Calculated properties

ZnSe(110)/Na2O(110)
functional: r2SCAN+rVV10 with HSE06 band edges
valence band discontinuity ΔEv (positive if higher in the film): 1.91 eV
conduction band discontinuity ΔEc (positive if higher in the film): 0.66 eV

rhombohedral BiBaO3
functional: PET-MAD-S 1.6 (machine-learned potential)
remark: doubtful: the cell's symmetry or starting geometry may have kept it from a lower structure
min. optical phonon freq. at Γ (imag. as negative): 39.04 1/cm

hexagonal Mg2Ni (P6222)
functional: DFT (r2SCAN)
absorptive part ε2 of the complex permittivity for 633 nm light: 19

Ba3BiIr2O9 (C2/c)
functional: DFT (r2SCAN)
5d orbital population per Ir atom (occupied states): 6.5
Ir 5d-band center vs. VBM (occupied states): -4.09 eV
2p orbital population per O atom (occupied states): 5.0
O 2p-band center vs. VBM (occupied states): -3.52 eV

hexagonal GaTe (P6_3/mmc)
functional: HSE06+D3(BJ)
calculated widest band gap in the vicinity of the Fermi level: 0.600 eV
calculated HOMO-LUMO energy gap ΔEHL: 0.600 eV
lab value: GaTe (P63/mmc): smallest direct gap 1.45 eV (film, optical transmission)

Co4YB (P6/mmm), neutral cobalt vacancy, 2c site (1/3, 2/3, 0), Co-rich conditions
functional: DFT (r2SCAN)
E_form: 1.24 eV

RhMoZr6(100) slab (I4/mmm), slab thickness = 11.6 Å
functional: hybrid DFT (HSE06)
calculated E_gap: 0.00 eV

ScHf3C2Te2 (P-6m2)
functional: DFT (r2SCAN)
ρ_calc: 10.10 g/cc
average nearest-neighbor distance: 2.484 Å
unit-cell parameter a: 3.525 Å
cell parameter along the c axis: 26.27 Å

Re3AlO12 (R3c)
functional: r2SCANh
calculated Eg (direct): 5.48 eV
ρ_calc: 4.76 g/cc
E_compound − E_competing phases: -50 meV per atom

BaSiH6 (R-3m)
functional: DFT (r2SCAN)
energy above the convex hull: 12 meV per atom
cohesion energy: 2.90 eV per atom
ρ_calc: 3.31 g/cc

Tl4RbCl5 (Immm)
functional: r2SCAN+rVV10
calculated E_gap: 2.93 eV

SnGe (P-6m2)
functional: PET-OMat-S (machine-learned potential)
V/N: 30.0 A^3/atom

zircon-type VYO4, chlorine on the oxygen site
functional: hybrid DFT (HSE06)
remark: further charges may be stable
ZPL position for hole capture by a center of charge 0: 2.90 eV
Franck-Condon shift dFC for capture of a hole by a center of charge 0: 1.09 eV
mean phonon energy of the q → q + 1 hole-capture transition with q = 0: 80 meV
lower bound on the HR factor for hole capture at charge 0: 13.5
ΔEb (classical, nonradiative hole capture, q = 0): 0.76 eV
vertical emission energy for radiative hole capture by the 0 state: 1.82 eV

CaZnO2 (P4/mmm)
functional: r2SCAN+rVV10
ΔHf: -2.26 eV per atom

MnS2 (P-3m1)
functional: PBEsol+DMFT
largest local d moment surviving at long times in the paramagnet: 2.818 Bohr magnetons
max. instantaneous d moment: 3.110 Bohr magnetons

URh2Na3Se6 (C2/m)
functional: DFT (r2SCAN)
minimum Rh–Se interatomic distance: 2.56 Å
minimum Na–Se interatomic distance: 2.84 Å
minimum U–Se interatomic distance: 2.84 Å

Sc2Se3O9 (P6_3/m), nitrogen on the oxygen site, lattice site 6h, frac. coords 0.13 0.51 0.25, in the growth limit where the defect forms most readily
functional: r2SCAN with HSE06 band edges
formation energy for EF in the middle of the band gap: 3.91 eV

C10H8Cl2N2S2Si (P-1)
functional: r2SCAN+rVV10
electron effective mass in a direction tilted 13 degrees from the perpendicular to the ab plane: 1.9 mₑ
me* at 11° from b: 8.0 mₑ
conduction-band effective mass 17° off the bc-plane normal: 12 mₑ

USb (R-3m)
functional: r2SCAN+rVV10
Sb-site Vzz: -2.56 ×10²¹ V/m²
η of the EFG at Sb: 0.00
magnitude of the Sb quadrupole coupling constant: 33.6 MHz
Sb NQR frequency ν_NQR (highest line): 10.1 MHz

Sn2TiBa3O9 (P-3m1)
functional: DFT (r2SCAN)
mean Bader charge on barium atoms: 1.58 e
mean Bader charge on titanium atoms: 2.34 e
mean Bader charge on tin atoms: 2.57 e
mean Bader charge on oxygen atoms: -1.36 e

Al4Cu2Sc3 (C2/m)
functional: DFT (r2SCAN)
bulk modulus: 91 GPa

AuHg2KCl8 (P-1)
functional: r2SCAN+rVV10
average Bader volume of K: 22.2 Å3
average Bader volume of Hg: 24.5 Å3
average Bader volume of Au: 19.6 Å3
average Bader volume of Cl: 30.1 Å3

zinc-blende GaAs (F-43m), Ga on As's site next to Zn on Ga's site
functional: hybrid DFT (HSE06)
remark: shallow levels aren't counted
most positive stable net charge: 1 e
lowest stable charge state q_min: -2 e

Y3AlO6 (Cmc21), F on O's site, site 8b at 0.16 0.02 0.27
functional: r2SCAN with HSE06 band edges
remark: further charges may be stable
N_unpaired (q = +1): 0.00
N_unpaired (q = 0): 1

FeCrAs (F-43m)
functional: DFT (r2SCAN)
orbital-resolved DOS at EF for Cr 3d (eV⁻¹ per Cr atom): 0.38
orbital-resolved DOS at EF for Fe 3d (eV⁻¹ per Fe atom): 0.72
orbital-resolved DOS at EF for As 4s (eV⁻¹ per As atom): 0.014
orbital-resolved DOS at EF for As 4p (eV⁻¹ per As atom): 0.12

Sn2Ga2Ca2O9 (Pbcn)
functional: DFT (r2SCAN)
G-modulus: 59.4 GPa
Young's modulus (Y): 154 GPa
Poisson's coefficient ν: 0.30
ρ_calc: 5.26 g/cc
inverse volume compressibility: 126 GPa
universal anisotropy index (5G_V/GR + KV/KR − 6): 0.47

La5Al2Sn (I4/mcm), 119Sn Mössbauer spectrum
functional: DFT (r2SCAN)
Sn Mössbauer shift δ (w.r.t. CaSnO3 or SnO2): 1.81 mm/s
Sn Mössbauer ΔEQ: 0.38 mm/s
Sn-site Vzz: -4.53 ×10²¹ V/m²
η of the EFG at Sn: 0.00

Sc3S2 (R-3m)
functional: DFT (r2SCAN)
ε″ (interband, 0.5 eV): 48
ε″ (interband, 0.75 eV): 38
ε″ (interband, 1 eV): 38
ε″ (interband, 1.25 eV): 24
ε″ (interband, 1.5 eV): 17
ε″ (interband, 2 eV): 9.6

ScNdO3 (Pnma), absolute temperature 600 K
functional: DFT (r2SCAN)
a-axis κph within one 100 nm crystallite: 2.0 W m-1 K-1
b-axis lattice thermal conductivity of a single 100 nm grain: 2.1 W m-1 K-1
intragranular κ_lat along the c axis (grain size 100 nm): 2.2 W m-1 K-1

BaBe2Si2O7 (Pmn21), Si vacancy
functional: r2SCAN with HSE06 band edges
remark: further charges may be stable
E(+/2+) - E_VBM: 1.63 eV
E_CBM - E(+/2+): 6.00 eV
E(0/+) - E_VBM: 2.15 eV
E_CBM - E(0/+): 5.49 eV
E(-/0) - E_VBM: 3.09 eV
E_CBM - E(-/0): 4.55 eV

Co/a-HfO2 gate stack
functional: DFT (r2SCAN)
remark: a learned potential made the glass; this method failed a lab check: effective work function on HfO₂
EWF: 4.295 eV

Re2TlRbO8 (P-3m1)
functional: r2SCAN with spin–orbit coupling
valence-band spin splitting: 0.00 meV
valence-band spin-splitting coefficient α: 0.00 eV Å
spin splitting ΔCB: 0.00 meV
spin-splitting coefficient α for conduction electrons: 0.00 eV Å